Formula	Symmetry	Functional	Result	observed
Tb-Co-Ga compound TbCoGa$_{5}$	P4/mmm	r2SCAN	E$_{hull}$ 0.0 meV atom⁻¹; total density of states (TDOS) at E$_{F}$ 0.26 per eV per atom; γ$_{bare}$ 4.27 mJ/(mol K²); mass per unit volume 7.94 g/cm^3	-
LuPt$_{2}$Si (lutetium platinum silicide)	Pnma	r2SCAN	E$_{hull}$ 0.0 meV atom⁻¹; energy of cohesion 6.33 eV per atom; total density of states (TDOS) at E$_{F}$ 0.34 per eV per atom; γ$_{bare}$ 3.20 mJ/(mol K²); mass per unit volume 14.63 g/cm^3; formation energy E$_{f}$ calculated with spin–orbit coupling (SOC) -1.216 eV per atom	-
RbHgSb (rubidium mercury antimonide)	P6$_{3}$/mmc	r2SCAN+rVV10	E$_{hull}$ 0.0 meV atom⁻¹; energy of cohesion 1.91 eV per atom; total density of states (TDOS) at E$_{F}$ 0.03 per eV per atom; γ$_{bare}$ 0.21 mJ/(mol K²); mass per unit volume 6.26 g/cm^3; formation energy E$_{f}$ calculated with spin–orbit coupling (SOC) -0.483 eV per atom	-
WNi	P21/m	r2SCAN	E$_{hull}$ 107 meV atom⁻¹; energy of cohesion 6.25 eV per atom; total density of states (TDOS) at E$_{F}$ 0.84 per eV per atom; γ$_{bare}$ 3.94 mJ/(mol K²); mass per unit volume 15.43 g/cm^3; formation energy E$_{f}$ calculated with spin–orbit coupling (SOC) 0.077 eV per atom	-
Cs$_{2}$Pd$_{2}$NpS$_{4}$ (cesium palladium neptunium sulfide)	C2/m	r2SCAN+rVV10	E$_{hull}$ 60 meV atom⁻¹; energy of cohesion 4.32 eV per atom; total density of states (TDOS) at E$_{F}$ 0.30 per eV per atom; γ$_{bare}$ 6.30 mJ/(mol K²); mass per unit volume 6.06 g/cm^3; formation energy E$_{f}$ calculated with spin–orbit coupling (SOC) -1.237 eV per atom	-
Zr$_{3}$Pd$_{4}$Ge$_{2}$Si$_{2}$	Immm	r2SCAN	E$_{hull}$ 15 meV atom⁻¹; energy of cohesion 5.49 eV per atom; total density of states (TDOS) at E$_{F}$ 0.15 per eV per atom; γ$_{bare}$ 3.8 mJ/(mol K²); mass per unit volume 8.23 g/cm^3	-
SrMg$_{2}$Si (strontium magnesium silicide)	P4/nmm	r2SCAN	E$_{hull}$ 72 meV atom⁻¹; energy of cohesion 2.76 eV per atom; total density of states (TDOS) at E$_{F}$ 0.14 per eV per atom; γ$_{bare}$ 1.36 mJ/(mol K²); mass per unit volume 2.62 g/cm^3	-
La2MgBi4	P-4m2	r2SCAN+rVV10	E$_{hull}$ 34 meV atom⁻¹; energy of cohesion 3.73 eV per atom; total density of states (TDOS) at E$_{F}$ 0.31 per eV per atom; γ$_{bare}$ 5.18 mJ/(mol K²); mass per unit volume 8.29 g/cm^3; formation energy E$_{f}$ calculated with spin–orbit coupling (SOC) -0.801 eV per atom	-
LiCu3MnS4	P-43m	r2SCAN	E$_{hull}$ 33 meV atom⁻¹; energy of cohesion 3.79 eV per atom; total density of states (TDOS) at E$_{F}$ 0.43 per eV per atom; γ$_{bare}$ 9.09 mJ/(mol K²); mass per unit volume 3.95 g/cm^3	-
Ba-Rh-Cu-Au compound Ba$_{8}$RhCuAu$_{2}$	P2/m	r2SCAN	E$_{hull}$ 22 meV atom⁻¹; energy of cohesion 3.05 eV per atom; total density of states (TDOS) at E$_{F}$ 0.61 per eV per atom; γ$_{bare}$ 17.3 mJ/(mol K²); mass per unit volume 4.93 g/cm^3; formation energy E$_{f}$ calculated with spin–orbit coupling (SOC) -0.339 eV per atom	-
Y$_{2}$Mn$_{5}$B$_{4}$ (yttrium manganese boride)	Fmmm	r2SCAN	E$_{hull}$ 89 meV atom⁻¹; energy of cohesion 4.78 eV per atom; total density of states (TDOS) at E$_{F}$ 0.41 per eV per atom; γ$_{bare}$ 10.8 mJ/(mol K²); mass per unit volume 5.93 g/cm^3	-
La-Zn-Sn compound La$_{2}$Zn$_{3}$Sn$_{6}$	Cmcm	r2SCAN	E$_{hull}$ 0.0 meV atom⁻¹; energy of cohesion 3.34 eV per atom; total density of states (TDOS) at E$_{F}$ 0.24 per eV per atom; γ$_{bare}$ 6.4 mJ/(mol K²); mass per unit volume 7.14 g/cm^3; formation energy E$_{f}$ calculated with spin–orbit coupling (SOC) -0.446 eV per atom	-
Ca$_{2}$Ir$_{4}$PtB$_{4}$ (calcium iridium platinum boride)	Fmmm	r2SCAN	E$_{hull}$ 9 meV atom⁻¹; energy of cohesion 6.47 eV per atom; total density of states (TDOS) at E$_{F}$ 0.08 per eV per atom; γ$_{bare}$ 2.2 mJ/(mol K²); mass per unit volume 11.76 g/cm^3; formation energy E$_{f}$ calculated with spin–orbit coupling (SOC) -0.714 eV per atom	-
Ni$_{2}$MnTe$_{6}$ (nickel manganese telluride)	C2/m	r2SCAN+rVV10	E$_{hull}$ 37 meV atom⁻¹; energy of cohesion 3.41 eV per atom; total density of states (TDOS) at E$_{F}$ 0.51 per eV per atom; γ$_{bare}$ 10.80 mJ/(mol K²); mass per unit volume 6.97 g/cm^3; formation energy E$_{f}$ calculated with spin–orbit coupling (SOC) -0.266 eV per atom	-
Sc-Ni-Ga compound Sc$_{6}$Ni$_{13}$Ga$_{4}$	Im-3m	r2SCAN	E$_{hull}$ 0.0 meV atom⁻¹; energy of cohesion 4.74 eV per atom; total density of states (TDOS) at E$_{F}$ 0.46 per eV per atom; γ$_{bare}$ 24.8 mJ/(mol K²); mass per unit volume 6.86 g/cm^3	-
Ti-Ta-Ir compound TiTa$_{5}$Ir$_{2}$	P-4m2	r2SCAN	E$_{hull}$ 0.0 meV atom⁻¹; energy of cohesion 7.91 eV per atom; total density of states (TDOS) at E$_{F}$ 0.51 per eV per atom; γ$_{bare}$ 9.60 mJ/(mol K²); mass per unit volume 16.6 g/cm^3; formation energy E$_{f}$ calculated with spin–orbit coupling (SOC) -0.590 eV per atom	-
ScPd5B	P4/mmm	r2SCAN	E$_{hull}$ 61 meV atom⁻¹; energy of cohesion 4.94 eV per atom; total density of states (TDOS) at E$_{F}$ 0.39 per eV per atom; γ$_{bare}$ 6.37 mJ/(mol K²); mass per unit volume 9.76 g/cm^3	-
ZnSc$_{6}$S$_{4}$ (zinc scandium sulfide)	Cmcm	r2SCAN	E$_{hull}$ 0.0 meV atom⁻¹; energy of cohesion 5.04 eV per atom; total density of states (TDOS) at E$_{F}$ 0.59 per eV per atom; γ$_{bare}$ 15.4 mJ/(mol K²); mass per unit volume 3.71 g/cm^3	-
Sc$_{3}$PbC (scandium lead carbide)	Pm-3m	r2SCAN	E$_{hull}$ 0.0 meV atom⁻¹; energy of cohesion 5.32 eV per atom; total density of states (TDOS) at E$_{F}$ 0.51 per eV per atom; γ$_{bare}$ 6.05 mJ/(mol K²); mass per unit volume 6.26 g/cm^3; formation energy E$_{f}$ calculated with spin–orbit coupling (SOC) -0.818 eV per atom	-
Li4Mn3TaS8	R-3m	r2SCAN	E$_{hull}$ 35 meV atom⁻¹; energy of cohesion 4.21 eV per atom; total density of states (TDOS) at E$_{F}$ 0.34 per eV per atom; γ$_{bare}$ 13.0 mJ/(mol K²); mass per unit volume 3.86 g/cm^3; formation energy E$_{f}$ calculated with spin–orbit coupling (SOC) -1.230 eV per atom	-
Sr3Ag4Si2	C2/m	r2SCAN	E$_{hull}$ 70 meV atom⁻¹; energy of cohesion 3.24 eV per atom; total density of states (TDOS) at E$_{F}$ 0.42 per eV per atom; γ$_{bare}$ 8.91 mJ/(mol K²); mass per unit volume 5.37 g/cm^3	-
Gd$_{4}$ON$_{3}$	Cmmm	r2SCAN	E$_{hull}$ 0.0 meV atom⁻¹; energy of cohesion 6.32 eV per atom; total density of states (TDOS) at E$_{F}$ 0.16 per eV per atom; γ$_{bare}$ 3.04 mJ/(mol K²); mass per unit volume 9.43 g/cm^3	-
Ni-Cu-Zn compound Ni$_{2}$CuZn	I4/mmm	r2SCAN	E$_{hull}$ 27 meV atom⁻¹; energy of cohesion 3.77 eV per atom; total density of states (TDOS) at E$_{F}$ 0.54 per eV per atom; γ$_{bare}$ 5.12 mJ/(mol K²); mass per unit volume 9.12 g/cm^3	-
Sc3RuGaAl2Ge2	Amm2	r2SCAN	E$_{hull}$ 14 meV atom⁻¹; energy of cohesion 4.84 eV per atom; total density of states (TDOS) at E$_{F}$ 0.23 per eV per atom; γ$_{bare}$ 4.95 mJ/(mol K²); mass per unit volume 5.36 g/cm^3	-
Y-Ga-Sn compound Y$_{5}$Ga$_{2}$Sn$_{2}$	Cmce	r2SCAN	E$_{hull}$ 55 meV atom⁻¹; energy of cohesion 4.42 eV per atom; total density of states (TDOS) at E$_{F}$ 0.49 per eV per atom; γ$_{bare}$ 10.44 mJ/(mol K²); mass per unit volume 5.64 g/cm^3; formation energy E$_{f}$ calculated with spin–orbit coupling (SOC) -0.773 eV per atom	-
Hf-Ti-Sn compound HfTi$_{5}$Sn$_{3}$	P6$_{3}$/mcm	r2SCAN	E$_{hull}$ 30 meV atom⁻¹; energy of cohesion 4.77 eV per atom; total density of states (TDOS) at E$_{F}$ 0.10 per eV per atom; γ$_{bare}$ 2.16 mJ/(mol K²); mass per unit volume 7.61 g/cm^3; formation energy E$_{f}$ calculated with spin–orbit coupling (SOC) -0.376 eV per atom	-
VNi$_{2}$P$_{3}$ (vanadium nickel phosphide)	Pmc2$_{1}$	r2SCAN	E$_{hull}$ 44 meV atom⁻¹; energy of cohesion 4.62 eV per atom; total density of states (TDOS) at E$_{F}$ 0.44 per eV per atom; γ$_{bare}$ 6.24 mJ/(mol K²); mass per unit volume 5.94 g/cm^3	-
Yb5Si3	P63/mcm	r2SCAN	E$_{hull}$ 54 meV atom⁻¹; energy of cohesion 3.62 eV per atom; total density of states (TDOS) at E$_{F}$ 2.70 per eV per atom; γ$_{bare}$ 50.96 mJ/(mol K²); mass per unit volume 7.82 g/cm^3; formation energy E$_{f}$ calculated with spin–orbit coupling (SOC) -0.646 eV per atom	density = 8.682 g/cm³ (X-ray), formation enthalpy = -386.4 kJ/mol (298 K, Knudsen effusion mass spectrometry and weight loss)
La-Ir-In compound La$_{3}$IrIn	Cm	r2SCAN	E$_{hull}$ 53 meV atom⁻¹; energy of cohesion 4.89 eV per atom; total density of states (TDOS) at E$_{F}$ 0.74 per eV per atom; γ$_{bare}$ 8.70 mJ/(mol K²); mass per unit volume 8.01 g/cm^3; formation energy E$_{f}$ calculated with spin–orbit coupling (SOC) -0.617 eV per atom	-
Sr-Au-Al compound SrAuAl	P-6m2	r2SCAN	E$_{hull}$ 48 meV atom⁻¹; energy of cohesion 3.57 eV per atom; total density of states (TDOS) at E$_{F}$ 0.58 per eV per atom; γ$_{bare}$ 4.08 mJ/(mol K²); mass per unit volume 6.65 g/cm^3; formation energy E$_{f}$ calculated with spin–orbit coupling (SOC) -0.656 eV per atom	-
Mo$_{2}$Fe$_{3}$Si (molybdenum iron silicide)	P6$_{3}$/mmc	r2SCAN	E$_{hull}$ 23 meV atom⁻¹; energy of cohesion 5.17 eV per atom; total density of states (TDOS) at E$_{F}$ 0.50 per eV per atom; γ$_{bare}$ 7.14 mJ/(mol K²); mass per unit volume 8.44 g/cm^3	-
Ta$_{2}$Cr$_{4}$Ge$_{3}$C$_{3}$	C2/c	r2SCAN	E$_{hull}$ 52 meV atom⁻¹; energy of cohesion 5.56 eV per atom; total density of states (TDOS) at E$_{F}$ 0.55 per eV per atom; γ$_{bare}$ 15.7 mJ/(mol K²); mass per unit volume 9.23 g/cm^3; formation energy E$_{f}$ calculated with spin–orbit coupling (SOC) -0.195 eV per atom	-